DFT results

[r2SCAN meta-GGA] La-Rh-Pt compound La4Rh3Pt in Pmm2, #25: states at Fermi level with spin-orbit coupling = 0.42 per eV per atom, cohesive energy with spin-orbit coupling = 5.43 eV/atom
[r2SCAN meta-GGA] Sc-Zr-Fe compound ScZr2Fe in Immm, #71: Neel temperature = 303 K, mean field temperature = 417 K, Curie Weiss temperature = 120 K, magnon bandwidth = 214 meV
[r2SCAN meta-GGA] Ag-Au-Bi compound Ag5Au2Bi in Immm, #71: interband ε2 (0.5 eV) = 87, interband ε2 (0.75 eV) = 54, interband ε2 (1 eV) = 46, interband ε2 (1.25 eV) = 31, interband ε2 (1.5 eV) = 21, interband ε2 (2 eV) = 14
[r2SCAN meta-GGA] Rh-Ir-Pd compound Rh5IrPd2 in I4/mmm, #139: plasma frequency = 6.58 eV, rms Fermi velocity = 4.25 ×10⁵ m/s, resistivity times mean free path = 5.29 ×10⁻¹⁶ Ω m², lowest plasma frequency = 5.97 eV, highest plasma frequency = 6.87 eV, resistivity times mean free path along best axis = 4.84 ×10⁻¹⁶ Ω m²
[r2SCAN meta-GGA] gadolinium molybdenum oxide Gd6MoO12 in R-3, #148, (11-20)-oriented surface, Gd-terminated, with O beneath, from the bulk band edges: surface ionization energy = 3.97 eV
[r2SCAN meta-GGA] hafnium niobium oxide HfNbO4 in P21/c, #14: states at the Fermi level per eV per atom of its element (Hf 5d) = 0.018, states at the Fermi level per eV per atom of its element (Nb 4d) = 0.53, states at the Fermi level per eV per atom of its element (O 2p) = 0.029
[r2SCAN+rVV10] CuIn5Se8 in P-42m: mean Bader basin volume (Cu) = 15.6 Å³, mean Bader basin volume (In) = 21.1 Å³, mean Bader basin volume (Se) = 33.0 Å³
[r2SCAN meta-GGA] YNi5Ge3 in Pnma: elastic constant (C44) = 89.4 GPa, elastic constant (C55) = 53.7 GPa, elastic constant (C66) = 48.2 GPa
[r2SCAN meta-GGA] La2MgIrO6 in R-3: cohesive energy with spin-orbit coupling = 6.07 eV/atom
[r2SCAN+U] CuMn(PO4)2 in P21/m, #11, at T = 600 K: lattice thermal conductivity (a) = 0.93 W/(m K), lattice thermal conductivity (b) = 2.4 W/(m K), lattice thermal conductivity (c) = 2.0 W/(m K)
[GGA-PBEsol] Sc2BSe in P63/mmc: volume = 17.0 Å³ per atom
[r2SCAN meta-GGA] Ti3Fe2Rh in P4/mmm: elastic constant (C11) = 298 GPa, elastic constant (C12) = 88.7 GPa, elastic constant (C13) = 91.2 GPa, elastic constant (C33) = 271 GPa, elastic constant (C44) = 70.7 GPa, elastic constant (C66) = 73.1 GPa
[r2SCAN meta-GGA] Ca-Zr-Zn compound CaZr2Zn6 in P6/mmm, #191: nearest neighbours (Zn–Zn) = 2.44 Å, nearest neighbours (Zr–Zn) = 2.98 Å, nearest neighbours (Ca–Zn) = 3.04 Å
[r2SCAN meta-GGA] ordered Mo2In0.5Ga0.5C in P-6m2, #187: interband ε2 (3 eV) = 18, interband ε2 (5 eV) = 9.5
[r2SCAN+U] calcium cobalt oxide Ca6Co5O15 in C2, #5: magnetic moment = 0.04 μB per atom
[r2SCAN+rVV10] Sn3TeSe2 in Immm: interband ε2 (0.5 eV) = 17, interband ε2 (0.75 eV) = 18, interband ε2 (1 eV) = 31, interband ε2 (1.25 eV) = 38, interband ε2 (1.5 eV) = 45, interband ε2 (2 eV) = 47
[r2SCAN meta-GGA] hexagonal YSi2: electrons per atom (filled shells, Y 4d) = 2.3, band centre from the Fermi level (filled shells, Y 4d) = -2.98 eV, electrons per atom (filled shells, Si 3p) = 2.9, band centre from the Fermi level (filled shells, Si 3p) = -4.42 eV
[phonons alone in r2SCAN, at 300 K] SrC6F in P-6m2, #187: mean free path of electrons at 300 K in r2SCAN = 23.2 nm
[r2SCAN meta-GGA] rubidium lithium thorium oxide RbLiThO3 in Cmcm, #63: electron mass (along a) = 0.46 m_e, electron mass (along b) = 0.52 m_e, electron mass (along c) = 0.63 m_e
[r2SCAN meta-GGA] Cu2Au5Zn in I4/mmm: quadrupole coupling size (Zn) = 2.20 MHz, highest NQR line (Zn) = 0.661 MHz
[G₀W₀@r2SCAN (with r2SCAN's spin-orbit coupling added)] rhodium arsenide RhAs2 in P21/c, #14: calculated least direct gap by G0W0 with spin-orbit coupling = 0.87 eV, calculated excess of the least direct gap over the band gap by G0W0 with spin-orbit coupling = 0.16 eV
[r2SCAN meta-GGA] tantalum rhodium aluminum carbide Ta3RhAl2C in Fd-3m, #227: elastic constant (C11) = 444 GPa, elastic constant (C12) = 130 GPa, elastic constant (C44) = 160 GPa
[r2SCAN meta-GGA] Zr-Cu-Bi compound Zr6CuBi2 in P-62m, #189: superconducting temperature at other mu star (0.10) = 0.31 K, superconducting temperature at other mu star (0.16) = 0.00 K
[r2SCAN meta-GGA] Ta9O21(PO4) in I-4, #82: volume = 13.3 Å³ per atom
[r2SCAN+U] ZnVO(SeO3)2 in P21/c, #14: magnetic moment = 0.05 μB per atom
[r2SCAN meta-GGA] Ba-Mg-Pt-Ga compound Ba2MgPt3Ga4 in P-4m2, #115: reflectance (450 nm) = 50 %, reflectance (550 nm) = 58 %, reflectance (633 nm) = 57 %, reflectance (650 nm) = 58 %
[r2SCAN+rVV10] C40 NbGe2(10-11)/rhombohedral Al2O3(01-12) interface, fit 4 (remark: this method failed a lab check: work of separation): work of separation = 1.06 J/m²
[r2SCAN meta-GGA] Zr4C2SbTe in P-6m2: elastic constant (C11) = 210 GPa, elastic constant (C12) = 114 GPa, elastic constant (C13) = 98.7 GPa, elastic constant (C33) = 255 GPa, elastic constant (C44) = 112 GPa
[r2SCAN+rVV10] ordered Ba2SeBr0.5Cl0.5 in P2/m, #10: mean Bader basin volume (Ba) = 30.0 Å³, mean Bader basin volume (Se) = 41.4 Å³, mean Bader basin volume (Br) = 38.9 Å³, mean Bader basin volume (Cl) = 34.1 Å³
[r2SCAN meta-GGA] HfO2 in P42/nmc: volume = 11.1 Å³ per atom; vs experimental value: HfO2 (P21/c): volume = 11.53 Å³/atom (diffraction)
[r2SCAN meta-GGA] La-Ag-Sn compound La5Ag4Sn in P4/mmm, #123 (remark: metallic, and in good metals electrons carry most of the heat): bulk over shear modulus = 4.32, longitudinal sound speed = 3.12 km/s, transverse sound speed = 1.31 km/s, mean sound speed = 1.48 km/s, Debye temperature = 145 K, minimum lattice thermal conductivity = 0.34 W/(m K)
[r2SCAN+rVV10] strontium scandium oxide Sr3Sc2O6 in I4/mmm, #139, biaxially strained by +1.2% in the (001) plane: energy relative to the unstrained cell = 3.262 meV/atom, mean in-plane stress, positive in tension = 2.883 GPa